Calculated properties

formula	space group	system	functional	remark	result	experiment
NiGe2	Fm-3m	-	LDA	-	E_form -0.25 eV/atom	-
CaLa2MnO6 (calcium lanthanum manganese oxide)	R-3, no. 148	-	HSE	-	theoretical Eg 4.27 eV	-
SrBi2Ta2O9	I4/mmm	-	r²SCAN	-	Bi 6s orbital occupancy per atom 1.8; mean energy of the filled bismuth 6s states measured from the valence band edge -8.76 eV; Bi 6p orbital occupancy per atom 1.3; mean energy of the filled bismuth 6p states measured from the valence band edge -3.67 eV; Ta 5d orbital occupancy per atom 2.3; mean energy of the filled tantalum 5d states measured from the valence band edge -3.88 eV	-
intermetallic MgTiIrAl	F-43m, no. 216	-	r²SCAN	-	theoretical Eg 1.11 eV	-
tetragonal Nd2O2Te(101) deposited on orthorhombic CaSO4(001), coincidence cell 2	-	-	r²SCAN+rVV10 with HSE06 band edges	4f levels left out	valence band lineup (Nd2O2Te measured from CaSO4) 3.80 eV; conduction band lineup (Nd2O2Te measured from CaSO4) -2.24 eV	-
RaSrMnAmO6	F-43m	-	r²SCAN+U	-	shortest Mn–O bond length 1.93 Å; shortest Am–O bond length 2.19 Å; shortest Ra–O bond length 2.92 Å; shortest Sr–O bond length 2.92 Å	-
intermetallic Y4IrZn3	P4/mmm, no. 123	-	r²SCAN	-	shear modulus 39.0 GPa; Young's modulus of elasticity 100 GPa; Poisson's ratio ν 0.28; calculated density 7.06 g/cm^3; bulk modulus 77.4 GPa; universal elastic anisotropy index 0.46	-
intermetallic LaRhSn	P-62m, no. 189	-	r²SCAN	-	total e–ph coupling constant 0.99; relative contribution of the three lowest phonon branches to λ 21 %; SC transition temperature (Tc) 7.2 K; superconducting Tc from anisotropic theory 7.8 K; Tc^McMillan 7.3 K; Allen-Dynes superconducting critical temperature 7.6 K	electron–phonon coupling constant 0.47 (single crystal, by McMillan's formula, McMillan formula with mu* = 0.10), superconducting temperature 1.8 K (ZrNiAl type, single crystal, peak position in specific heat)
UCs2O2Br4	P2_1/c, no. 14	-	r²SCAN+rVV10 shifted to the HSE06 gap	-	E_onset (direct absorption, α = 1/μm) 3.61 eV; theoretical energy difference ΔE (absorption onset minus band gap) 0.16 eV; E_onset (direct absorption, α = 10/μm) 3.66 eV; coefficient of direct absorption for 589 nm light 0.00 per μm; photovoltaic efficiency limit of a 0.5 μm film from direct optical transitions 0.9 %	-
TlScSnF6 (thallium scandium tin fluoride)	P3, no. 143	-	HSE	-	theoretical smallest valence-to-conduction band separation at the same k-point 5.78 eV; theoretical SOC-corrected band gap 5.48 eV; theoretical min. direct gap (incl. SOC) 5.61 eV	-
Ru3Al2B2 (ruthenium aluminum boride)	Cmmm, no. 65	-	r²SCAN	-	Vzz(Al) 0.41 ×10²¹ V/m²; EFG asymmetry (Al) 0.41; Al quadrupolar coupling magnitude 1.47 MHz; highest Al NQR frequency 0.428 MHz; Vzz(B) -0.45 ×10²¹ V/m²; EFG asymmetry (B) 0.40	-
cubic V3Si(100)/A15 Cr3Si(100) junction	-	-	r²SCAN+rVV10	-	work of separation per unit area 6.94 J/m²; minimum interfacial distance 2.34 Å; contact potential across the interface 0.0946 eV	-
Hf7SiO16	P-1, no. 2	-	r²SCAN	-	electron mass 24° off the [110] direction 2.8 m₀; electron mass 10° off the [1−1−1] direction 5.4 m₀; electron mass 9° off the [101] direction 7.4 m₀	-
La23Mg4Rh7	P63mc	-	r²SCAN	-	magnetic moment per atom 0.03 μB per atom	-
(100) intermetallic PdPtZn surface	Pm, no. 6	terminated by Pd over Zn and Pd	r²SCAN	-	workfunction 4.63 eV	-
LiBeGaCl4 (lithium beryllium gallium chloride)	P2_1/m, no. 11	-	r²SCAN+rVV10	-	avg. Bader vol. (Li) 4.0 Å^3; avg. Bader vol. (Be) 1.8 Å^3; avg. Bader vol. (Ga) 23.7 Å^3; avg. Bader vol. (Cl) 30.1 Å^3	-
glassy Al–N (50 at.% Al and 50 at.% N)	-	aluminum vacancy (V_Al), average over sites	HSE	this method failed its lab check in oxides; a learned potential made the glass	effective U for charge state -2 0.29 eV	-
Mg4Nb2WO12 (magnesium niobium tungsten oxide)	R-3, no. 148	temperature: 300	Boltzmann equation in r²SCAN	-	average κL (r2SCAN, 300 K) 5.6 W/m·K; smallest principal value of the lattice thermal conductivity tensor at 300 K from the Boltzmann transport equation with r²SCAN 5.58 W/m·K; ratio of largest to smallest principal lattice thermal conductivity at 300 K from the phonon Boltzmann equation at the r²SCAN level 1.02; r2SCAN Boltzmann-equation mean phonon linewidth relative to frequency at 300 K 2.01 %; coherence fraction κC/(κP + κC) at 300 K from r2SCAN BTE calculations 11.03 %	-
orthorhombic PtGe2(110)/antifluorite Na2Te(110) junction	-	-	r²SCAN+rVV10	this method failed a lab check: work of separation	work of separation per unit area 0.555 J/m²	-
Ca2BiSb2 (calcium bismuth antimonide)	Immm, no. 71	(100)-plane biaxial strain: -2.4%	GGA-PBEsol	-	lowest zone-centre optic mode frequency (negative when imaginary) 45.02 1/cm	-
CaSr2BaSb2O	I4mm, no. 107	-	HSE	-	theoretical Eg 1.51 eV	-
intermetallic Ru3Pd3Al5Ga	Cmm2, no. 35	-	PET-OMAD-S (machine-learned potential)	-	volume per atom 13.5 Å3/atom	-
Nd5As4O12Cl3	P2/c	-	r²SCAN	-	conduction-band density-of-states effective mass 3.0 m₀; effective density of states at the conduction band edge at 300 K 1.3e+20 cm⁻³; energy separation to the next conduction band 0.00 eV; hole effective mass mh* 3.8 m₀; hole DOS mass mdh 5.4 m₀; NV (300 K) 3.1e+20 cm⁻³	-
Ba2LaBiO6 (barium lanthanum bismuth oxide)	C2/m, no. 12	bismuth vacancy (V_Bi), optimal growth conditions for forming the defect	r²SCAN with HSE06 band edges	-	E_form at the VBM (q = -5) 17.66 eV	-